Calculated properties

1. HgZn2Te3 (space group Cc): r2SCAN+rVV10 bulk modulus 49 GPa
2. BaSi2P2 (space group P4_2mc), S_P defect, at the defect's most favorable μ limit: r2SCAN with HSE06 band edges (remark: further charges may be stable) E_form at the VBM (q = +1) 0.46 eV
3. Fe2RuRh9 (space group P4/mmm): r²SCAN PDOS(EF) of iron 3d orbitals per eV per atom of Fe 0.46, PDOS(EF) of ruthenium 4d orbitals per eV per atom of Ru 1.37, PDOS(EF) of rhodium 4d orbitals per eV per atom of Rh 0.85
4. Ti2AlSi3 (space group Amm2): r²SCAN mass per unit volume 3.94 g/cm^3, energy above the lowest-energy combination of other phases 7 meV per atom, E_coh 5.05 eV atom⁻¹, density of states at the Fermi energy 0.33 per eV per atom
5. YAlO2S (space group P4mm): r²SCAN shortest Al–O distance 1.90 Å, shortest Y–O distance 2.27 Å, shortest Al–S distance 2.28 Å
6. ordered Ni3Ge0.5Si0.5 (space group P4/mmm): r²SCAN shortest Ni–Ni distance 2.42 Å, shortest Ni–Si distance 2.42 Å, shortest Ni–Ge distance 2.49 Å
7. LaPd5 (space group Cmmm): r²SCAN imaginary dielectric function ε2 (interband only) at 0.5 eV 33, imaginary dielectric function ε2 (interband only) at 0.75 eV 27, imaginary dielectric function ε2 (interband only) at 1 eV 23, imaginary dielectric function ε2 (interband only) at 1.25 eV 25, imaginary dielectric function ε2 (interband only) at 1.5 eV 25, imaginary dielectric function ε2 (interband only) at 2 eV 20
8. Zr3Co2Zn (space group P4/mmm): r²SCAN PDOS(EF) of zirconium 4d orbitals per eV per atom of Zr 0.58, PDOS(EF) of cobalt 3d orbitals per eV per atom of Co 0.17, PDOS(EF) of zinc 3d orbitals per eV per atom of Zn 0.009
9. wurtzite GaN (space group P63mc), +4.5% shear strain between [0001] and [1-100]: PBEsol+D3 strain energy 6.535 meV per atom, τ 4.119 GPa
10. CaBiF5 (space group C2/c): r²SCAN 6s-projected electron count per Bi site in the occupied bands 1.9, band center ε_6s − E_VBM of occupied Bi states -7.16 eV, 6p-projected electron count per Bi site in the occupied bands 0.9, band center ε_6p − E_VBM of occupied Bi states -4.19 eV, 2p-projected electron count per F site in the occupied bands 5.7, band center ε_2p − E_VBM of occupied F states -2.76 eV
11. C14H16S4 (space group P-1): r2SCAN+rVV10 average Bader charge of C -0.08 e, average Bader charge of H 0.01 e, average Bader charge of S 0.25 e
12. Cmcm HfGe2(021) on Ibam SiS2(110): r2SCAN+rVV10 with HSE06 band edges (remark: this method failed a lab check: a barrier's change between two metals on one substrate) n-type barrier height 1.32 eV, p-type barrier height 2.56 eV
13. Sr2Au5Al3 (space group Ibam): r²SCAN 5d-projected electron count per Au site in the occupied bands 9.7, gold 5d band centre (filled states only, Fermi level at zero) -5.07 eV, 3p-projected electron count per Al site in the occupied bands 2.6, aluminum 3p band centre (filled states only, Fermi level at zero) -3.19 eV
14. RbPbBi (space group Imm2): r2SCAN+rVV10 E_f -0.38 eV atom⁻¹
15. MnIrPdAl (space group I-4m2): r²SCAN imaginary dielectric function ε2 (interband only) at 3 eV 14, imaginary dielectric function ε2 (interband only) at 5 eV 7.5
16. V4Cu2CN (space group P-3m1): GGA-PBEsol lowest ω_opt(Γ) (< 0 if imaginary) 68.18 cm-1, 300 K lattice-scattering resistivity in the basal plane 47.81 μΩ cm, c-axis electron-phonon resistivity at 300 K 32.17 μΩ cm, total EPC strength λ 0.569, electron mean free path at 300 K 2.797 nm
17. Sc4Pt3Ge (space group R-3m): r²SCAN shortest Sc–Pt distance 2.80 Å, shortest Sc–Ge distance 2.88 Å
18. YRuAl4 (space group Pmma): r²SCAN principal EFG component Vzz at the Y site 5.94 ×10²¹ V/m², asymmetry parameter of the electric field gradient at Y 0.83, principal EFG component Vzz at the Ru site -2.45 ×10²¹ V/m², asymmetry parameter of the electric field gradient at Ru 0.15, modulus of the ruthenium nuclear quadrupole coupling e²Qq/h 27.2 MHz, highest Ru NQR frequency 8.14 MHz
19. CaYNi8C2 (space group P6/mmm): r²SCAN principal EFG component Vzz at the Ca site 2.52 ×10²¹ V/m², asymmetry parameter of the electric field gradient at Ca 0.00, modulus of the calcium nuclear quadrupole coupling e²Qq/h 2.49 MHz, highest Ca NQR frequency 0.533 MHz, principal EFG component Vzz at the Y site 8.20 ×10²¹ V/m², asymmetry parameter of the electric field gradient at Y 0.00
20. ordered Mg0.4Cd0.6Se (space group I-4m2), Bi_Se defect (site 1 of 3), 1 in every 25 substituted: r²SCAN net spin magnetic moment per cell 1 μ_B, largest local magnetic moment (spin contribution) 0.295 μ_B
21. Sc2In2S (space group R-3m): r²SCAN mean Bader basin volume V_Bader of Sc 12.2 Å^3, mean Bader basin volume V_Bader of In 32.4 Å^3, mean Bader basin volume V_Bader of S 23.7 Å^3
22. LaIrB (space group P4_2/mmc): r²SCAN net spin moment 0.00 μB/atom
23. Y3Cu11Si4 (space group P6_3/mmc): r²SCAN stiffness matrix element C11 204 GPa, stiffness matrix element C12 89.4 GPa, stiffness matrix element C13 80.2 GPa, stiffness matrix element C33 235 GPa, stiffness matrix element C44 53.7 GPa
24. C6H10BaNiO11 (space group Cc): r2SCAN+U+rVV10 electron DOS mass mde 8.4 m0, conduction-band effective DOS at 300 K 6.2e+20 per cm³, gap to the next-higher conduction band in the same spin channel 0.00 eV, exchange splitting between the conduction band minima of the two spin channels 0.04 eV, mh* (DOS) 16 m0, Nv at 300 K 1.7e+21 per cm³
25. chalcopyrite CuAlS2: TM average volume per atom 18.1 A^3/atom [measured: volume 18.38 Å³/atom (diffraction)]
26. Ga (111)/WS2 (0001) stack: r2SCAN+rVV10 shortest distance across the interface 2.81 Å, interfacial dipole shift -0.05 eV
27. Y5ScCu6 (space group Immm): r²SCAN bare Drude plasma energy 4.44 eV, lowest bare plasma energy over all polarisations 4.37 eV, energy of the lowest-lying plasmon 12.13 eV, localized surface plasmon resonance quality factor −ε1/ε2 at 633 nm 0.44, solar energy absorption of an opaque layer 39 %, daylight transmission at 10 nm thickness 49 %
28. Ag6SnF12 (space group R-3): r²SCAN principal EFG component Vzz at the Ag site 2.73 ×10²¹ V/m², asymmetry parameter of the electric field gradient at Ag 0.27, principal EFG component Vzz at the Sn site 1.88 ×10²¹ V/m², asymmetry parameter of the electric field gradient at Sn 0.00
29. ScHf3N5 (space group P6_3/mmc): r²SCAN mass per unit volume 8.91 g/cm^3, energy above the lowest-energy combination of other phases 109 meV per atom, E_coh 7.07 eV atom⁻¹
30. ZrPtGe (space group Pnma): r²SCAN density of states at the Fermi energy including spin-orbit interaction 0.07 per eV per atom
31. WMoSn (space group I4/mmm): r²SCAN E_f 0.04 eV atom⁻¹
32. Ag4Au3In (space group C2/m): r²SCAN average volume per atom 17.9 A^3/atom